Computed values

Formula	Symmetry	System	experiment	Functional	Remark	Result
CaLaMn2Si2	P4mm	-	-	r²SCAN	-	mean atomic volume 21.4 Å^3/atom
triclinic MoTi3Y2O12	P-1	-	-	HSE06	-	calculated E_g^dir 3.98 eV
clausthalite (lead selenide)	-	-	zone-centre TO phonon = 44 cm⁻¹ (NaCl type, 77 K)	TPSS	without LO-TO splitting	top zone-centre optical mode 54 cm^-1
Al2GaN3	Immm	-	-	PBEsol	-	effective mass of electrons 0.38 mₑ
triclinic GaScAg2F12	P-1	-	-	r²SCAN+rVV10	-	magnetic moment per atom 0.00 μB/atom
B2 RuTi	-	-	volume = 14.47 Å³/atom (diffraction)	r²SCAN	-	mean atomic volume 14.4 Å^3/atom
monoclinic In2YNa3O6	C2/m	-	-	r²SCAN	-	effective mass of electrons 0.36 mₑ
hexagonal CuErSi	P6_3/mmc	-	-	r²SCAN	-	ρ 7.99 g cm⁻³; E_compound − E_competing phases -57 meV per atom; density of states at the Fermi level 0.32 per eV per atom
MgFeP	P4/nmm	-	-	r²SCAN+rVV10	-	maximum on-site magnetic moment 2.80 μ_B; saturation magnetization 0.00 T; abs(P(E_F)) 0.0 %; energy gain of the FM state over the most stable alternative spin configuration -17 meV per magnetic atom
cubic Hg2DyPm	Fm-3m	-	-	r²SCAN	-	ρ 11.23 g cm⁻³; E_compound − E_competing phases 7 meV per atom; density of states at the Fermi level 1.03 per eV per atom
Hf2TiC3	P-3m1	-	-	r²SCAN	-	bulk modulus K 247 GPa
cubic tantalum oxytrifluoride	I-43m	-	-	r²SCAN+D4	-	mean atomic volume 13.7 Å^3/atom
B2 PdSc	-	wavelength: 633, thickness: 10	-	r²SCAN	-	lowest of the three principal plasma energies 6.77 eV; lowest plasmon energy 10.68 eV; energy width ΔE of the transparent range above the lowest plasmon resonance 0.23 eV; spectral reflectance at 633 nm 59 %; negative of the ratio of the real to the imaginary part of the permittivity at 633 nm 0.97; perceptual lightness L* 71
orthorhombic Ag2Ca	Imma	-	-	r²SCAN	-	ρ 6.15 g cm⁻³; E_compound − E_competing phases -27 meV per atom; cohesive energy of the solid 2.89 eV/atom; density of states at the Fermi level 0.36 per eV per atom
Ti3Nb3HgIn	P4mm	-	-	PBEsol with the coupling to phonons	-	electronic specific heat coefficient γ 19.17 mJ/(mol K²)
cubic tellurium	Pm-3m	-	-	BLYP	-	DOS near E_F (about ±0.2 eV) 0.657 states/eV per atom; average v_F 14.24 10⁵ m/s
tetragonal BiBa4As	P4/nmm	-	-	PBE	-	mean atomic volume 42.2 Å^3/atom
hexagonal GaCoU	P-62m	-	density = 11.96 g/cm³ (300 K)	r²SCAN	-	ρ 12.20 g cm⁻³; E_compound − E_competing phases -62 meV per atom; cohesive energy of the solid 4.67 eV/atom; density of states at the Fermi level 0.68 per eV per atom
tetragonal CrV4C4	I4/m	-	-	r²SCAN	-	maximum on-site magnetic moment 2.26 μ_B; saturation magnetization 0.00 T; abs(P(E_F)) 0.0 %; energy gain of the FM state over the most stable alternative spin configuration -81 meV per magnetic atom
NaLiOs2O6	R32	-	-	r²SCAN	-	maximum on-site magnetic moment 0.96 μ_B; saturation magnetization 0.00 T; energy gain of the FM state over the most stable alternative spin configuration -175 meV per magnetic atom
MoSeS	P-6m2	-	-	a calculation of effective masses (r²SCAN on HSE06+D3's structure, without spin-orbit coupling)	-	avg. m_h* 1.19 mₑ; electron DOS mass 1.92 mₑ; effective electron mass m_n* in the direction of lowest mass 0.43 mₑ; vertical energy gap from the conduction band edge to the next band up 1.00 eV; DOS effective mass m_d* for holes 2.68 mₑ; smallest principal effective mass of holes 0.82 mₑ
rocksalt scandium monosulfide	Fm-3m	-	volume = 17.23 Å³/atom (diffraction)	PET-OMAD-S (machine-learned potential)	-	mean atomic volume 17.0 Å^3/atom
wurtzite cadmium sulfide	P6_3mc	-	volume = 25.12 Å³/atom (diffraction)	PET-OMat-S+D3(BJ) (machine-learned potential)	-	mean atomic volume 25.2 Å^3/atom
orthorhombic Cu4La3Ge4	Immm	-	-	r²SCAN	-	magnetic moment per atom 0.00 μB/atom
tetragonal dicalcium manganate	I4/mmm	-	-	r²SCAN+U+rVV10	-	mean atomic volume 11.4 Å^3/atom
monoclinic Ru3Na6O10	C2	-	-	r²SCAN	-	E_f -1.51 eV/atom
cubic AlIr7	Fm-3m	-	-	PBEsol	-	ρ 20.40 g cm⁻³; density of states at the Fermi level 0.71 per eV per atom
CuAu-ordered InGaP2	P-4m2	-1% biaxial strain in the (001) plane	-	rSCAN	-	direction-averaged hole mass m_h (harmonic mean) 0.200 mₑ; total energy per atom referenced to zero strain 1.745 meV per atom; average in-plane normal stress (+ tensile, − compressive) -1.238 GPa
orthorhombic SnNi2Gd6	Immm	-	-	r²SCAN	-	ρ 8.28 g cm⁻³; E_compound − E_competing phases 67 meV per atom; cohesive energy of the solid 4.42 eV/atom; density of states at the Fermi level 0.84 per eV per atom
polar orthorhombic zirconia	-	(100) facet, 10.5 Å film	ZrO2 (monoclinic, P21/c): mean surface energy = 2.9 J/m² (surface enthalpy, hydrated surface, averaged over facets, calorimetry on nanoparticles)	rigid-ion Morse (force field)	doubtful: the cells may differ in a second way, such as a distortion that only some of them made, so their differences needn't come from the stated change	surface energy 2.75 J/m2
Ca–P center in Ga20In16N36 (layer thickness 8 nm)	-	-	-	VASP (HSE06 on PBE+U geometries)	-	trap level above the valence band edge 0.8013 eV; electron capture barrier height 0.197 eV; base-10 logarithm of the SRH lifetime τ_SRH -7.30 s; internal quantum efficiency (IQE) at a current density of 1000 A/cm² 43.3 %
Sr2AgAuGe2	P-6m2	-	-	PBE	-	E_f -0.55 eV/atom